| compound | space group | system | functional | remark | result | experiment |
|---|---|---|---|---|---|---|
| MgCoFe4O8 | R3m, no. 160 | - | r2SCAN+U | - | rigidity modulus 76.2 GPa; Young's modulus 201 GPa; Poisson coefficient 0.32; calculated density 4.85 g/cm3; bulk modulus B 182 GPa; elastic anisotropy index Aᵁ 0.38 | - |
| Ba5Ti4TaO15 | Cmmm, no. 65 | - | r2SCAN+U | - | Fermi-level density of states 0.093 per eV per atom | - |
| Ge2In2S5 | P-3m1, no. 164 | - | rVV10 | - | softest optical mode frequency at q = 0 (negative if unstable) 32.45 cm⁻¹ | - |
| Ca3Co2O7 | Cc | - | r2SCAN+U | - | average Bader charge of Ca 1.59 e; average Bader charge of Co 1.70 e; average Bader charge of O -1.17 e | - |
| Sc4Ir3Zn | R-3m, no. 166 | (10-11) surface plane, a half layer of Zn termination above Sc | DFT-r2SCAN | - | outward shift δz of outer Zn atoms with respect to mid-slab 0.02 Å | - |
| InGa3AsSb3 | Amm2, no. 38 | - | PET-OMat-S (machine-learned potential) | - | Debye temperature from elastic constants 237.3 K | - |
| NaSrAs | P-62m, no. 189 | at T = 600 K | r2SCAN+rVV10 | - | upper cut-off frequency enclosing 50% of the integrated spectral thermal conductivity κ(ω) 55 cm⁻¹; upper cut-off frequency enclosing 90% of the integrated spectral thermal conductivity κ(ω) 113 cm⁻¹ | - |
| cubic Xe(111) covered by tetragonal PbTiO3(100) | - | - | r2SCAN+rVV10 | - | work of separation 0.23 J/m^2; shortest distance across the interface 3.44 Å; interface dipole 0.48 eV | - |
| La2(CN2)NI | Cmmm | - | DFT-r2SCAN | - | electron band mass 0.90 m₀ | - |
| brownmillerite-type Sr2In2O5 | - | La atom occupying a Sr lattice site (La_Sr) | r2SCAN with HSE06 band edges | - | (+/0) donor level above the valence band 2.28 eV; (+/0) donor level below the conduction band 0.03 eV | - |
| Cs2RbAu3 | P4/mmm | - | DFT-r2SCAN | - | valence-band separation E_v1 − E_v2 0.97 eV | - |
| TiAl14 | P4_2/mnm, no. 136 | - | DFT-r2SCAN | - | absorption cross section per unit volume of a small sphere in water from 400 to 700 nm 5.1 μm²/μm³; absorption cross section per unit volume of a small sphere in water from 700 to 1350 nm 1.4 μm²/μm³ | - |
| NbPS | Immm | - | DFT-r2SCAN | - | atomic volume 16.4 Å3/atom | volume 16.08 Å³/atom (diffraction) |
| Aurivillius-phase SrBi2Ta2O9 | Cmc2_1, no. 36 | - | DFT-r2SCAN | - | heat of formation -2.60 eV per atom | - |
| TbNi4As2 | P42/mnm | - | DFT-r2SCAN | - | EFG V_zz (Ni) -1.68 ×10²¹ V/m²; Ni quadrupolar asymmetry parameter η_Q 0.06; abs(C_Q) for Ni 6.57 MHz; position of the highest-frequency peak in the nickel NQR spectrum 3.29 MHz; EFG V_zz (As) 7.20 ×10²¹ V/m²; As quadrupolar asymmetry parameter η_Q 0.79 | - |
| CuScTe2 | R3m, no. 160 | - | r2SCAN+rVV10 shifted to the HSE06 gap | - | static index of refraction (electronic only) 3.32; ε_∞ 11.0; refractive index at 589 nm 4.17; Δn (long-wavelength limit) 0.066; Δn at 589 nm 0.612; E_onset (direct absorption, α = 1/μm) 1.51 eV | - |
| Ga2Te5 | I4/m, no. 87 | vacant Te site (Va_Te), 2a (0, 0, 0), allowed μ_i giving the lowest defect ΔH_f | r2SCAN+rVV10 with HSE06 band edges | - | defect formation enthalpy with the Fermi energy at midgap 1.02 eV | - |
| MgZrTi3S8 | R-3m, no. 166 | - | DFT-r2SCAN | - | K/μ 1.48; longitudinal sound velocity 5.53 km s⁻¹; transverse elastic wave velocity v_t 3.30 km s⁻¹; average acoustic velocity 3.65 km s⁻¹; Debye temperature T_D 399 K; minimum lattice thermal conductivity κ_min 0.91 W m⁻¹ K⁻¹ | - |
| MgVB4 | Immm, no. 71 | - | DFT-r2SCAN | - | calculated VBM–CBM gap 0.00 eV | - |
| ZnAl3SiN5 | P1, no. 1 | - | DFT-r2SCAN | - | heat of formation -1.34 eV per atom | - |
| hexagonal GaN | - | biaxially strained by +2% in the (10-10) plane | PET-MAD-S 1.6 (machine-learned potential) | - | softest optical mode frequency at q = 0 (negative if unstable) 141.0 cm⁻¹ | - |
| BaPt3Si | P4mm, no. 99 | - | DFT-r2SCAN | - | smallest unscreened plasma frequency for any polarisation direction 3.32 eV; ω_p (maximum over directions) 3.62 eV; plasma frequency along the a axis 3.32 eV; ω_p (E ∥ b) 3.32 eV; ħω_p,c 3.62 eV; Fermi velocity (RMS average) 7.16 10⁵ m/s | - |
| Fr2GeTe3O12 | R-3m, no. 166 | - | DFT-r2SCAN | - | nearest-neighbour Te–O distance 1.88 Å; nearest-neighbour Ge–O distance 1.90 Å; nearest-neighbour Fr–O distance 3.08 Å | - |
| ScAl3Si2O10 | Pnn2, no. 34 | - | r2SCAN+rVV10 | - | atomic volume 11.3 Å3/atom | - |
| ScAu5Si | P4/mmm, no. 123 | - | DFT-r2SCAN | - | phonon resistivity ρ_ph perpendicular to c at T = 300 K 18.40 micro-ohm cm; phonon contribution to the c-axis resistivity at 300 K 20.22 micro-ohm cm; electron-phonon coupling constant λ 0.579; electronic MFP λ_e (T = 300 K) 5.890 nm | - |
| TaCo3Si5 | I-4m2, no. 119 | - | DFT-r2SCAN | - | bulk modulus 197 GPa | - |
| Mg2Si2As3P | C2, no. 5 | Al atom occupying a Mg lattice site (Al_Mg), at the chemical potential limit most favorable to the defect | r2SCAN with HSE06 band edges | - | defect formation enthalpy with the Fermi energy at midgap 0.42 eV | - |
| LaPtSn | P-62m | (10-10) surface | r2SCAN+rVV10 | - | surface energy per unit area 1.31 J/m^2 | - |
| Fm-3m LaBi(100) on Pnma SrCO3(101) | - | - | r2SCAN+rVV10 | - | shortest distance across the interface 2.51 Å; interface dipole 1.57 eV | - |
| Li2TeO4 | P4122 | - | GW (G₀W₀@r2SCAN) | - | calculated min. direct gap 5.57 eV; renormalisation factor Z at the valence-band maximum 0.78; spectral weight of the quasiparticle peak at the CBM 0.83; calculated SOC-corrected band gap 5.56 eV; calculated SOC-corrected minimum direct gap 5.58 eV | - |
| β-PbF2(110)/tetragonal ZnSnAs2(110) junction | - | - | r2SCAN+rVV10 with HSE06 band edges | - | hole barrier from PbF2 into ZnSnAs2 -3.19 eV; electron barrier from ZnSnAs2 into PbF2 1.59 eV | - |
| Ag2InAlO4 | P-3m1, no. 164 | electrons | r2SCAN+SOC | The undoped crystal's own electrons and holes change the coefficient by 10 μV/K or more up to 10¹⁸ per cm³ at 900 K, and the second set's often at heavier doping and lower temperature too. Those values hang on the gap, and on giving electrons and holes the same relaxation time. r2SCAN usually makes a gap too narrow. HSE06 gives these bands a gap of 2.03 eV | thermoelectric power (TEP) at 900 K with doping of 1e+18 per cubic centimetre -499 μV/K; thermoelectric power (TEP) at 900 K with doping of 1e+19 per cubic centimetre -323 μV/K; thermoelectric power (TEP) at 900 K with doping of 1e+20 per cubic centimetre -143 μV/K | - |